Computed values

r²SCAN+rVV10 gives CaAl2Si2-type BaMg2As2 (P-3m1) a band-gap shift per unit pressure of -11.8 meV/GPa, a calculated slope of Eg versus the natural logarithm of volume of 0.60 eV and a bulk modulus of 50.8 GPa.
r²SCAN+U shifted to the HSE06 gap gives Na5MnO4 (Pmn21) an index of refraction for a-polarized light (589 nm) of 1.84, a refractive index along the b axis at 589 nm of 1.76 and an index of refraction for c-polarized light (589 nm) of 1.77.
DFT (r2SCAN) gives Ca2CdP2 (#36) a modulus of rigidity of 34.1 GPa, a Young's modulus of 84.3 GPa, a Poisson ratio of 0.24, a theoretical density of 3.56 g/cm³, a bulk modulus of 51.3 GPa and a universal anisotropy factor AU of 0.46.
r²SCAN shifted to the HSE06 gap predicts that Ge(SO3)2 (#14) has a photon energy hν at the 1 per micron onset of direct absorption of 5.32 eV, a calculated absorption threshold measured from the band-gap energy of 0.25 eV, a photon energy hν at the 10 per micron onset of direct absorption of 6.81 eV, a 589 nm absorption coefficient due to k-conserving transitions of 0.00 per μm and an ideal PCE at 0.5 μm absorber thickness (direct transitions only) of 0.0 %.
DFT (r2SCAN) predicts that Sc5CBi2Sb (#123) has an optical absorption per unit volume of a small spherical particle in water between 400 and 700 nm of 13 μm²/μm³ and an optical absorption per unit volume of a small spherical particle in water between 700 and 1350 nm of 6.9 μm²/μm³.
DFT (r2SCAN) predicts that Fe3Al13 (#161) has a modulus of rigidity of 73.0 GPa, a Young's modulus of 184 GPa, a Poisson ratio of 0.26, a theoretical density of 3.77 g/cm³, a bulk modulus of 126 GPa and a universal anisotropy factor AU of 0.13.
hybrid DFT (HSE06) gives Rb2PdI2Cl4 (I4/mmm) a calculated energy gap of 1.34 eV.
DFT (r2SCAN) gives Sc2Ni2Rh4C (I4/mmm) an abs(CQ) for Ni of 9.89 MHz, a maximum nickel nuclear quadrupole resonance (NQR) frequency of 4.95 MHz, a principal component of the electric field gradient at the rhodium site of -4.01 ×10²¹ V/m², a rhodium electric field gradient (EFG) asymmetry parameter of 0.69, a principal component of the electric field gradient at the carbon site of 0.13 ×10²¹ V/m² and a carbon electric field gradient (EFG) asymmetry parameter of 0.00.
hybrid DFT (HSE06) predicts that the In2SbP (101) surface (#122) (half a plane of Sb termination above In, from the bulk band edges) has a CBM depth below vacuum of 4.00 eV.
r²SCAN with HSE06 band edges predicts that a Ho_Ca center in CaZr2TeO8 (#65) (in the growth that favours it most) has a ΔEf(q = +1) with the Fermi energy at the VBM of -2.06 eV and a ΔEf(q = -1) with the Fermi energy at the VBM of 4.24 eV.
DFT (r2SCAN) predicts that the (Zr_Si–F_i) defect complex in quartz (SiO2) (#154) (remark: Zr_Si–F_i can rearrange into a lower defect) has an acceptor ionization energy (0/1-) of 1.20 eV.
DFT (r2SCAN) gives Fe8Co2Ge (C2/m) an enthalpy of formation of -0.10 eV atom⁻¹.
DFT (r2SCAN) predicts that CaBi2HfO6 (#146) has a ratio of bulk modulus to shear modulus of 3.16, a longitudinal sound velocity vL of 3.51 km s⁻¹, a vt of 1.65 km s⁻¹, a mean sound velocity vm of 1.86 km s⁻¹, a Debye temperature θD of 225 K and a theoretical minimum κL of 0.62 W/m-K.
DFT (r2SCAN) predicts that Y6SiSe2S3 (#12) has a perceptual lightness L* of 53, an a* of -3, a color parameter b* of -5 and a C* value in CIELAB color space of 6.
DFT (r2SCAN) gives Pb2MgWO6 (#225) a modulus of rigidity of 71.9 GPa, a Young's modulus of 185 GPa, a Poisson ratio of 0.29, a theoretical density of 9.42 g/cm³, a bulk modulus of 147 GPa and a universal anisotropy factor AU of 0.01. Experiment gives Pb2MgWO6 (C2221) a density of 9190 kg/m³.
r²SCAN+rVV10 predicts that Cs2NaNpBr6 (Fm-3m) has an effective DOS Nv (T = 300 K) of 1e+21 per cm³, an energy offset ΔE to the next same-spin valence band of 0.00 eV and an energy distance to the opposite-spin VBM of 2.09 eV.
hybrid DFT (HSE06) gives Li2TaNbSe4 (#187) a calculated energy gap of 0.98 eV.
r²SCAN+U+rVV10 gives MnSnVO6 (#14) an atomic volume of 11.7 Å^3/atom.
DFT (r2SCAN) gives the Zr6SiSb2 (0001) surface (#189) (Zr3Sb2 termination above Zr3Si and, on the other side, Zr3Si termination above Zr3Sb2) a surface energy γ̄ (mean of top and bottom surfaces) of 1.87 J/m² and an average of the principal surface stresses (mean of both faces, tension positive) of 1.1 N/m.
r²SCAN+rVV10 predicts that Na2NdPmTe4 (P2/m) has a m*_DOS (electrons) of 1.1 m₀, an effective DOS Nc (T = 300 K) of 2.8e+19 per cm³, an energy of the next conduction band above the lowest one of 0.00 eV, a hole effective mass of 0.65 m₀, a valence band DOS mass of 1.2 m₀ and an effective DOS Nv (T = 300 K) of 3.2e+19 per cm³.
r²SCAN+rVV10 gives Mo0.5W0.5Se2 on WTe2 an Eb of 17.35 meV/Å², an interlayer distance d of 3.719 Å and an interface dipole of 0.042 eV.
r²SCAN+rVV10 predicts that ZnC2O4·4H2O (#152) has a compression modulus of 20 GPa.
TASK predicts that Li2HfI6 (R-3) has a direction-averaged hole mass mh (harmonic mean) of 0.859 m₀.
hybrid DFT (HSE06) predicts that BaLuTe2Cl (#123) has a c33 of 102.1 GPa, a c44 of 13.94 GPa, a polycrystalline Poisson's ratio ν (Hill average) of 0.275, a speed of sound (longitudinal, polycrystalline) of 3.567 km s⁻¹, a shear sound speed (polycrystalline) of 1.988 km s⁻¹ and a Debye temperature from elastic constants of 200.8 K.
r²SCAN+rVV10 predicts that NaTeF5 (Pbcm) has an atomic volume of 14.1 Å^3/atom. When NaTeF5 (Pnma) is measured, the volume is 15.44 Å³/atom (diffraction).
Boltzmann equation in r²SCAN+rVV10 predicts that HgIn2S4 (#227) has a fraction of the phonon thermal conductivity carried by interband tunneling at 300 K (r2SCAN BTE) of 16.34 %, a lattice thermal conductivity anisotropy ratio κ_max/κ_min at 300 K (BTE, r2SCAN) of 1.00, a smallest eigenvalue of the κL tensor at 300 K (r2SCAN-BTE) of 1.70 W/m-K, a mean fractional phonon linewidth at T = 300 K from r²SCAN Boltzmann transport calculations of 3.68 % and an average lattice thermal conductivity at 300 K from the Boltzmann transport equation with r2SCAN of 1.70 W/m-K.
hybrid DFT (HSE06) predicts that TmRh3C (Pm-3m) has a S_undoped(300 K) of -6 μV/K, a S_undoped(600 K) of -5 μV/K and a S_undoped(900 K) of 9 μV/K.
r²SCAN with HSE06 band edges gives a N_i center in Ca2NF (#227) an ε(2-/3-) − Ev of 1.67 eV and an Ec − ε(2-/3-) of 1.33 eV.
r²SCAN+U+rVV10 predicts that the CdI2-type CoBr2 (10-11) surface (Br termination above Co) has a calculated band gap at the surface of 2.34 eV.
r²SCAN and r²SCAN+rVV10 predicts that SeS2 (#5) (remark: signs depend on the cell's orientation) has a r41 of 0.30 pm/V and a r52 of 0.11 pm/V.
r²SCAN+rVV10 with HSE06 band edges gives orthorhombic SrSn(010) deposited on rhombohedral Ga3PO7(11-20), fit 2 (remark: this method failed a lab check: a barrier's change between two metals on one substrate) a barrier height ΦBn of 1.11 eV and a barrier height ΦBp of 4.36 eV.
r²SCAN+U gives Mg5VO6 (#12) a m*_DOS (electrons) of 0.37 m₀, an effective DOS Nc (T = 300 K) of 5.7e+18 per cm³, an energy difference from the first conduction band to the next with the same spin of 1.40 eV, a hole effective mass of 13 m₀, a valence band DOS mass of 11 m₀ and an effective DOS Nv (T = 300 K) of 9.4e+20 per cm³.